Simulation summary

Formula, Space group, System, lab value, Method, Remark, Result
MgAg14Al, Amm2, -, -, v2-sregTM, doubtful, "near-Fermi-level density of states (DOS, window half-width ≈ 0.4 eV) 0.308 states/eV per atom"
Rb₃HgCl₅ (rubidium mercury chloride), "I4/mcm, No. 140", -, -, r2SCAN+rVV10, -, electron occupation of the 4p subshell per rubidium atom 6.0; occupied Rb 4p band center relative to the valence band maximum -9.03 eV; electron occupation of the 5d subshell per mercury atom 10; occupied Hg 5d band center relative to the valence band maximum -5.72 eV; electron occupation of the 3p subshell per chlorine atom 5.7; occupied Cl 3p band center relative to the valence band maximum -1.43 eV
Li₄Ni₃Mn(PO₄)₄, "Pm, No. 6", -, -, r2SCAN+U, -, total magnetic moment per atom 0.11 Bohr magnetons per atom
Mg₅Pd₆Sn intermetallic, "P2/m, No. 10", "(001) surface plane, 6.6 Å thin film", -, HSE06, -, calculated bandgap energy 0.00 eV
In₅GaBi intermetallic, "P4/mmm, No. 123", -, -, r2SCAN, -, interband imaginary permittivity ε″ at 3 eV 8.7; interband imaginary permittivity ε″ at 5 eV 1.8
BeGaAlSe₄ (beryllium gallium aluminum selenide), "I4̄, No. 82", -, -, r2SCAN, -, rms thermal displacement of Be atoms parallel to c at 298 K 0.101 Å; rms displacement of Be perpendicular to c at 298 K 0.108 Å; rms thermal displacement of Ga atoms parallel to c at 298 K 0.096 Å; rms displacement of Ga perpendicular to c at 298 K 0.092 Å; rms thermal displacement of Al atoms parallel to c at 298 K 0.096 Å; rms displacement of Al perpendicular to c at 298 K 0.091 Å
V3Si2, P4/mbm, -, -, PBEsol, -, mean atomic volume 12.9 A^3/atom
LuCu4Al8, I4/mmm, -, -, r2SCAN, -, optical reflectivity R at 450 nm 67 %; optical reflectivity R at 550 nm 66 %; optical reflectivity R at 633 nm 65 %; optical reflectivity R at 650 nm 65 %
Ba₆Y₂W₃O₁₈ (barium yttrium tungsten oxide), "R3̄m, No. 166", "(101̄4) surface plane, Ba-terminated, with O beneath, from the bulk band edges", -, HSE06, -, CBM depth below vacuum 1.28 eV
NdOs₄Sb₁₂ (neodymium osmium antimonide), "Im3̄, No. 204", -, -, r2SCAN, -, Bader partial charge averaged over Nd sites 1.63 e; Bader partial charge averaged over Os sites -0.71 e; Bader partial charge averaged over Sb sites 0.10 e
Cs₂Rb₂HgSb₂ (cesium rubidium mercury antimonide), "R3̄m, No. 166", -, -, r2SCAN+rVV10, -, conduction-band effective mass 0.30 mₑ
Ti₁₃S₂₄ (titanium sulfide), "P1̄, No. 2", -, -, r2SCAN, -, ⟨V_Bader⟩(Ti) 8.9 Å³; ⟨V_Bader⟩(S) 24.9 Å³
I-42d CdSnAs2(101) on I-42d ZnSnSb2(101), -, -, -, r2SCAN+rVV10 with HSE06 band edges, not checked against measurements, valence band offset (film relative to the substrate) -0.48 eV; conduction band offset (film relative to the substrate) -0.65 eV
LaCoCuGa₂ intermetallic, "P4/nmm, No. 129", -, -, r2SCAN + spin-orbit coupling, -, orbital magnetic moment of cobalt with spins along c 0.092 Bohr magnetons; orbital magnetic moment of copper with spins along c 0.000 Bohr magnetons; μ_orb of Co (spins ∥ a) 0.094 Bohr magnetons
Pb₃GeSe₄, "Pm, No. 6", Pm atomic arrangement, -, HISS, -, calculated bandgap energy 0.72 eV
YCo₃O₆ (yttrium cobalt oxide), "C2/m, No. 12", "substitutional vanadium on the Co site, Wyckoff position 4h (0, 0.17, 0.5)", -, r2SCAN with HSE06 band edges, -, (−/3−) transition level above the valence band 3.99 eV; (−/3−) transition level below the conduction band 0.18 eV
Pnma HfSi(001) on I41/amd Sn(100), -, -, -, r2SCAN+rVV10, -, ideal work of separation (W_sep) 1.78 J/m2; closest atomic contact across the interface 2.78 Å; Φ(film) − Φ(substrate) -0.36 eV
Ag2SnTeSe2, Cmc21, -, -, r2SCAN+rVV10, -, B0 47 GPa
Cs₂RbInP₂ (cesium rubidium indium phosphide), "Ibam, No. 72", point defect V_Rb, -, r2SCAN+rVV10 with HSE06 band edges, -, "PL FWHM (300 K, electron capture, initial charge 0) 0.27 eV"
K₃NaH₄S₄, "P1, No. 1", -, -, r2SCAN, -, absorption edge at α = 10 μm⁻¹ 5.425 eV; reflectance at 589 nm 5.717 %; refractive index n (λ = 589 nm) 1.628; extinction coefficient at 589 nm 0.000; refractive index n (λ = 193 nm) 1.968; extinction coefficient at 193 nm 0.549
AgAl5S8, F-43m, at 600 K, -, r2SCAN, -, κL 1.8 W/m·K; monoisotopic lattice thermal conductivity 1.8 W/m·K; lattice thermal conductivity of a polycrystal with 100 nm grains 1.5 W/m·K; phonon thermal diffusivity Dph 0.82 mm²/s; CV 2.15 MJ/(m³ K); heat-capacity-weighted phonon–phonon linewidth in per cent of frequency 4.9
vacancy-ordered double perovskite rubidium hexachlorostannate, "Fm3̄m, No. 225", -, "optical gap = 4.42 eV (powder, diffuse reflectance)", r2SCAN+D3(BJ)-ATM, -, calculated bandgap energy 3.00 eV
Y₃Au₃Sb₄ (yttrium gold antimonide), "I4̄3d, No. 220", -, -, r2SCAN, -, wavenumber of the most intense infrared band 135 1/cm; IR intensity of the most intense mode 914 km/mol; total integrated IR intensity 1541 km/mol; highest infrared-active longitudinal optical mode frequency 169 1/cm
CaZnAs, C2/m, -, -, HSE06 + spin-orbit coupling, -, "thermopower S (undoped, best-conducting direction, 600 K) 90 uV/K; thermopower S (undoped, best-conducting direction, 900 K) 94 uV/K; Seebeck coefficient S of the undoped material at 600 K along the axis of second-highest conductivity -256 uV/K; Seebeck coefficient S of the undoped material at 900 K along the axis of second-highest conductivity -104 uV/K; Seebeck coefficient S of the undoped material at 600 K along the principal axis of lowest conductivity -58 uV/K; Seebeck coefficient S of the undoped material at 900 K along the principal axis of lowest conductivity -128 uV/K"
amorphous Sn79Al7In7Zn7 oxide, -, -, -, r2SCAN+rVV10, a learned potential made the glass, mass density 6.41 g cm⁻³
ZnWO4, P2/c, Nb on W's site, -, DD-RSH-CAM, -, (3+/0) transition level above the valence band 1.35 eV; (3+/0) transition level below the conduction band 4.14 eV; (0/−) acceptor level above the valence band 1.75 eV; (0/−) acceptor level below the conduction band 3.74 eV
VMo₃Ga₂C₂ (vanadium molybdenum gallium carbide), "P3m1, No. 156", -, -, r2SCAN, -, Bader partial charge averaged over V sites 1.24 e; Bader partial charge averaged over Mo sites 0.83 e; Bader partial charge averaged over Ga sites -0.32 e; Bader partial charge averaged over C sites -1.54 e
Ba₂TmInSe₅ (barium thulium indium selenide), "Cmc2₁, No. 36", 600 K, -, r2SCAN+rVV10, -, frequency at 50% cumulative lattice thermal conductivity 35 1/cm; frequency at 90% cumulative lattice thermal conductivity 89 1/cm
MgRhIn₄ intermetallic, "Pmma, No. 51", -, -, r2SCAN, -, interband imaginary permittivity ε″ at 3 eV 16; interband imaginary permittivity ε″ at 5 eV 5.3
HfPdFeGa intermetallic, "I4̄m2, No. 119", -, -, PBEsol+DMFT, -, largest persistent d-electron local moment in the paramagnet 0.978 Bohr magnetons; largest instantaneous d-shell moment m_inst 1.891 Bohr magnetons; quasiparticle mass renormalization 2.439
VIr₃/diamond(001) stack, -, -, -, r2SCAN, -, specific interfacial energy 4.45 J/m2
Al₂SnS₄ (aluminum tin sulfide), "Cmcm, No. 63", -, -, HSE06, -, calculated min. direct gap 1.443 eV